Calculated properties

| Compound | Symmetry | System | Functional | Remark | Result | experiment |
|---|---|---|---|---|---|---|
| hexagonal K3TeS2 | P-62m | - | r²SCAN+rVV10 | - | energy above hull 42 meV/atom; cohesive energy 2.95 eV/atom; density 2.50 g/cm³; formation energy with spin-orbit coupling -1.045 eV/atom | - |
| orthorhombic La2TeO6 | P212121 | - | r²SCAN | - | vibrational free energy (50 K) 62 meV/atom; vibrational free energy (100 K) 60 meV/atom; vibrational free energy (200 K) 49 meV/atom; vibrational free energy (298 K) 31 meV/atom; vibrational free energy (600 K) -63 meV/atom; vibrational free energy (1000 K) -242 meV/atom | - |
| alpha-PdCl2 | Pnnm | - | r²SCAN+rVV10 | - | electrons per atom (filled shells, Pd 4d) 8.8; band centre from the valence band top (filled shells, Pd 4d) -1.96 eV; electrons per atom (filled shells, Cl 3p) 5.3; band centre from the valence band top (filled shells, Cl 3p) -3.40 eV | - |
| monoclinic CsFe2F6 | C2/m | - | r²SCAN+U | - | mean Bader basin volume (Cs) 38.7 Å³; mean Bader basin volume (Fe) 8.2 Å³; mean Bader basin volume (F) 14.9 Å³ | - |
| triclinic ordered Ta0.25Nb0.75P | P1 | Ti-on-Ta substitution, 1 in 4 | HSE | - | computed gap between filled and empty levels 0.000 eV | - |
| NbCo2Al3 | P4/mmm | Zn substituting for Al (8-fold site), 1 in 12 | r²SCAN+rVV10 | - | substitution energy 1.10 eV | - |
| orthorhombic SrSb2Te4 | Cmcm | - | r²SCAN+rVV10 | - | quadrupole coupling size (Sb) 55.9 MHz; highest NQR line (Sb) 16.8 MHz | - |
| hexagonal AlB2 | P6/mmm | - | r²SCAN | - | volume 8.4 Å³/atom | - |
| zincblende GaSb | F-43m | Si-on-Sb substitution complexed with a Zn-on-Ga substitution | HSE | - | binding energy (positive if they attract) (Fermi level at the valence band's top) -0.44 eV; binding energy (positive if they attract) (Fermi level at mid-gap) -0.44 eV; binding energy (positive if they attract) (Fermi level at the conduction band's bottom) -0.44 eV; binding energy (positive if they attract) (between neutral defects) -0.44 eV | - |
| orthorhombic Pd5Al2 | Pnma | - | r²SCAN | - | states at the Fermi level 0.26 per eV per atom | - |
| rhombohedral CdAl4P4Se | R3m | - | r²SCAN | - | static permittivity 9.7 | - |
| MnScCl6 | C2 | - | r²SCAN+U+rVV10 | - | net moment 0.50 μB/atom | - |
| triclinic CsVPS5 | P-1 | - | r²SCAN+rVV10 | - | electrons per atom (filled shells, Cs 5p) 6.0; band centre from the valence band top (filled shells, Cs 5p) -8.04 eV; electrons per atom (filled shells, V 3d) 3.7; band centre from the valence band top (filled shells, V 3d) -2.64 eV; electrons per atom (filled shells, P 3p) 2.8; electrons per atom (filled shells, S 3p) 4.6 | - |
| LaCuSbO | P4/nmm | - | r²SCAN | - | states at the Fermi level per eV per atom of its element (La 5d) 0.10; states at the Fermi level per eV per atom of its element (La 4f) 0.038; states at the Fermi level per eV per atom of its element (Cu 3d) 0.27; states at the Fermi level per eV per atom of its element (Sb 5s) 0.024; states at the Fermi level per eV per atom of its element (Sb 5p) 0.80; states at the Fermi level per eV per atom of its element (O 2p) 0.044 | - |
| rhombohedral Li2TaNbO6 | R3 | p-type carriers | r²SCAN + spin-orbit coupling | - | Seebeck coefficient at 900 K (doping 1e+18 per cm³) 902 μV/K; Seebeck coefficient at 900 K (doping 1e+19 per cm³) 704 μV/K; Seebeck coefficient at 900 K (doping 1e+20 per cm³) 506 μV/K; Seebeck coefficient at 900 K (doping 1e+21 per cm³) 310 μV/K | - |
| RaSr3Sn2 | Pmc21 | - | r²SCAN | - | nearest neighbours (Sr–Sn) 3.32 Å; nearest neighbours (Ra–Sn) 3.65 Å | - |
| orthorhombic Ca2Cu2Sn | Immm | - | r²SCAN | - | nearest neighbours (Cu–Cu) 2.46 Å; nearest neighbours (Cu–Sn) 2.73 Å; nearest neighbours (Ca–Cu) 3.06 Å | - |
| triclinic Cs3MnO3 | P-1 | - | r²SCAN+U | - | energy above hull 0.0 meV/atom; density 5.02 g/cm³ | - |
| GaAs(100) with a ScSi overlayer | - | - | r²SCAN | - | interface energy 0.16 J/m² | - |
| monoclinic Ba3Si2As4 | C2/c | - | HSE | - | computed band gap 1.32 eV | - |
| monoclinic AgO | P21/c | p-type carriers | r²SCAN + spin-orbit coupling | The undoped crystal's own electrons and holes change the coefficient by 10 μV/K or more up to 10¹⁹ per cm³ at 300 K, up to 10²⁰ at 600 K and up to 10²¹ at 900 K, and the second set's often at heavier doping and lower temperature too. Those values, of which some even have their sign reversed, hang on the gap, and on giving electrons and holes the same relaxation time. r2SCAN usually makes a gap too narrow. HSE06 gives these bands a gap of 0.84 eV | Seebeck coefficient at 600 K (doping 1e+18 per cm³) -91 μV/K; Seebeck coefficient at 600 K (doping 1e+19 per cm³) -74 μV/K; Seebeck coefficient at 600 K (doping 1e+20 per cm³) 94 μV/K; Seebeck coefficient at 600 K (doping 1e+21 per cm³) 165 μV/K | - |
| glassy Ge–As–Se (31 at.% Ge, 38 at.% As and 31 at.% Se) | - | - | r²SCAN+rVV10 | a learned potential made the glass | density 4.73 g/cm³ | - |
| orthorhombic PtSn4 | Ccce | +1% uniaxial strain along [100] | r²SCAN | - | volume 24.0 Å³/atom | unstrained PtSn4 (Ccce): volume 23.39 Å³/atom (diffraction) |
| monoclinic Dy(IO3)3 | P21/c | - | r²SCAN shifted to the HSE06 gap | - | refractive index at 589 nm (along b) 1.97; refractive index at 589 nm (at 40° from c) 2.02; refractive index at 589 nm (at 49° from a) 2.07 | - |